First-principles data

At the DFT-HSE06 level, Co_Si in 3C-carborundum (space group F-43m) shows a zero-phonon line energy E_ZPL for capture of an electron by the defect with charge +1 of 1.21 eV, a lattice reorganization energy λ (e⁻ capture, initial q = +1) of 0.41 eV, an average phonon energy ⟨ħω⟩ for electron trapping at a defect of charge +1 of 84 meV, a lower bound on the Huang–Rhys factor S for electron capture in charge state +1 of 4.9, a classical barrier for electron capture by multiphonon emission at a center of charge +1 of 0.39 eV and an emission maximum assuming radiative electron capture by a center of charge +1 of 0.80 eV.
According to r2SCAN+SOC, hole transport in monoclinic Sr5Ga6O14 (space group P21/c) (remark: The holes are so heavy that they may hop rather than move in bands, which the calculation assumes) has a peak relaxation-time-normalized power factor at 300 K of 3.6 ×10¹⁰ W/(m K² s), a peak relaxation-time-normalized power factor at 600 K of 3.3 ×10¹⁰ W/(m K² s) and a peak relaxation-time-normalized power factor at 900 K of 3.4 ×10¹⁰ W/(m K² s).
At the DFT-r2SCAN level, HfPd3 on AlGaAs2(001) shows a specific interfacial energy of 1.18 J/m2.
According to DFT-r2SCAN, tetragonal SrCaCr2O8 (space group I-4m2) has a shear elastic modulus of 24.9 GPa, a modulus of elasticity of 67.0 GPa, a Poisson's ratio (μ) of 0.34, a mass density of 3.42 g/cm^3, a bulk modulus B of 70.4 GPa and an A^U of 8.2.
At the HSE06+SOC level, hole transport in trigonal MgInGaF6 (space group P312) shows a thermopower at 600 K for a doping level of 1e+18 cm⁻³ of 718 μV/K, a thermopower at 600 K for a doping level of 1e+19 cm⁻³ of 520 μV/K, a thermopower at 600 K for a doping level of 1e+20 cm⁻³ of 325 μV/K and a thermopower at 600 K for a doping level of 1e+21 cm⁻³ of 148 μV/K.
At the DFT-r2SCAN level, BaZn2AlSi (space group I4mm) shows a free-carrier plasma energy without interband screening of 4.31 eV, a minimum principal-axis bare plasma energy ħω_p,min of 3.36 eV, an energy of the lowest-lying plasmon of 12.06 eV, a fraction of incident sunlight absorbed by an opaque specimen of 46 %, a visible light transmittance of a 10 nm film of 22 % and a hyperbolic window width of 0.00 eV.
At the DFT-r2SCAN level, orthorhombic BaGa2B2O7 (space group Cmcm) shows a conduction-band effective mass of 0.45 m0.
According to r2SCAN+U, tetragonal CoPtTaO6 (space group P42nm) has a conduction-band effective mass of 0.76 m0.
At the DFT-r2SCAN level, Ag6ZnAl (space group P4/mmm) shows a ρ × λ (worst axis) of 10.0 ×10⁻¹⁶ Ω m².
At the r2SCAN with HSE06 band edges level, H_i in orthorhombic Sm(SeO3)Cl (space group Pnma) (in equilibrium with the host's decomposition products) shows a charge-state +1 formation energy (E_F at the VB maximum) of -1.60 eV, a charge-state 0 formation energy (E_F at the VB maximum) of 1.91 eV and a charge-state -1 formation energy (E_F at the VB maximum) of 5.72 eV.
At the DFT-r2SCAN level, SrNiGe (space group Pnma) shows an Eliashberg coupling constant λ of 0.33, a percentage of the electron-phonon coupling constant λ from the three lowest branches of 14 %, a superconducting T_c of 0.00 K, a superconducting critical temperature T_c (anisotropic calculation) of 0.00 K, a γ (with electron-phonon mass enhancement) of 5.0 mJ/(K² mol of formula units) and a DOS at E_F summed over both spin channels of 0.54 per eV per atom.
According to DFT-HSE06, Zn substituting for Au (12-fold site) in CaAu6Ge2 (space group P4/mmm) (1 in 24) has a substitution energy E_sub of -0.48 eV.
At the DFT-HSE06 level, C_Sb in orthorhombic K2AgSb (space group Cmcm) shows an E(0/+1) - E_VBM of 0.57 eV, an E_CBM - E(0/+1) of 1.12 eV, an E(-1/0) - E_VBM of 1.45 eV and an E_CBM - E(-1/0) of 0.25 eV.
According to r2SCAN+rVV10, P-43m Cu3TaS4(100) on Cmcm La3TaO7(100) has a shortest interatomic distance across the interface of 1.93 Å.
According to DFT-HSE06, triclinic Li3Ga(BO3)2 (space group P-1) has a calculated E_gap of 6.20 eV.
According to DFT-r2SCAN, an Al_Hf-Y_Hf pair in o-hafnium(IV) oxide (space group Pca21) (remark: the host may rearrange around Al_Hf–Y_Hf(+1)) has an E(0/+1) - E_VBM of -0.07 eV.
At the r2SCAN with HSE06's shift level, Sb-Te-As glass (39 at.% Te and 22 at.% As, balance Sb) (remark: a learned potential made the glass) shows a refractive index at 1550 nm of 5.175.
According to DFT-r2SCAN, orthorhombic dilithium metasilicate (space group Cmc21) has a cell length a of 9.364 Å, a unit-cell parameter b of 5.356 Å, a unit-cell edge length c of 4.642 Å, a mass density of 2.567 g/cm^3 and a mean nearest-neighbour distance of 1.718 Å. In experiments on Li2SiO3 (Cmc21), a = 9.394, b = 5.404, c = 4.649 Å (298 K, diffraction, on the paper's own axes) and the density is 2.52 g/cm³.
According to r2SCAN+D3, NaGe3P3 (space group Pmc21) has a cell volume per atom of 22.1 A^3/atom. When it is measured, the volume is 22.51 Å³/atom (93 K, diffraction).
According to DFT-r2SCAN, Ba8InSn2 (space group Immm) has a V_zz(In) of -7.54 ×10²¹ V/m², an asymmetry parameter η of the In EFG tensor of 0.71, a magnitude of the In quadrupole coupling constant of 141 MHz, a frequency of the uppermost In NQR line of 22.5 MHz, a V_zz(Sn) of 7.95 ×10²¹ V/m² and an asymmetry parameter η of the Sn EFG tensor of 0.51.
According to G0W0 with spin-orbit coupling, Ba6Ga2O8(O2) (space group I4/m) has a calculated E_gap of 4.67 eV.
According to rSCAN, Ta2Cr3C2N3 (space group P3m1) (-2.25% biaxial strain in the (0001) plane) has a N(E) within ~0.2 eV of E_F of 0.228 states/eV per atom.
At the DFT-r2SCAN level, cubic BiNiSe (space group P213) shows an unscreened plasma frequency of 2.7 eV, a Fermi velocity v_F (rms) of 0.31 ×10⁶ m/s, a DOS at E_F summed over both spin channels of 0.61 per eV per atom, an Eliashberg coupling constant λ of 0.30, a transport electron-phonon coupling constant of 0.31 and an energy below which phonons contribute 50% of the transport coupling constant λ_tr of 15 meV.
According to DFT-r2SCAN, Sc4GeAs3 (space group Pm-3m) has a reflectance (λ = 450 nm) of 40 %, a reflectance (λ = 550 nm) of 37 %, a reflectance (λ = 633 nm) of 37 % and a reflectance (λ = 650 nm) of 37 %.
At the DFT-r2SCAN level, Y3Mg3PdCuAg (space group P-6) shows a ΔH_f of -0.40 eV atom⁻¹.
At the B1WC level, cubic CaSiO3 perovskite (space group Pm-3m) (+1.5% biaxial strain in the (110) plane) shows a cell volume per atom of 9.2 A^3/atom. Experimentally, unstrained CaSiO3 (P-1) has a volume of 13.26 Å³/atom (diffraction).
According to DFT-HSE06, marcasite-type ruthenium diarsenide (space group Pnnm) has a net magnetization of 0.00 Bohr magnetons per atom.
At the HSE06+SOC level, n-type conduction in monoclinic TlBa2(OH)7 (space group C2/c) shows a thermopower at 600 K for a doping level of 1e+18 cm⁻³ of -499 μV/K, a thermopower at 600 K for a doping level of 1e+19 cm⁻³ of -304 μV/K and a thermopower at 600 K for a doping level of 1e+20 cm⁻³ of -130 μV/K.
According to r2SCAN+D3(BJ), NbTiMoS6 (space group P3m1) has a lowest q = 0 optical phonon frequency ν_opt (minus sign if imaginary) of 25.76 cm^-1.
At the PET-MAD-S 1.6 (machine-learned potential) level, orthorhombic WCrNi (space group Imma) ((010) in-plane biaxial strain of -1%) shows a cell volume per atom of 12.3 A^3/atom.
At the DFT-r2SCAN level, monoclinic Mg2Pd2Ga3 (space group C2/m) shows a resistivity temperature coefficient α at 300 K of 0.35 % per K, a volume resistivity at 77 K of 2.6 μΩ cm, a resistivity of a 8 nm nanowire along the most favorable of the three axes at 300 K of 22 μΩ cm, an electronic mean free path λ at T = 300 K weighted by contribution to the current of 11 nm, a Drude momentum relaxation time at 300 K of 11 fs and a κ_e (Wiedemann–Franz, 300 K) of 50 W/m·K.
According to DFT-r2SCAN, orthorhombic Zr2Ru3PdSi3 (space group Amm2) has a cell volume per atom of 15.2 A^3/atom.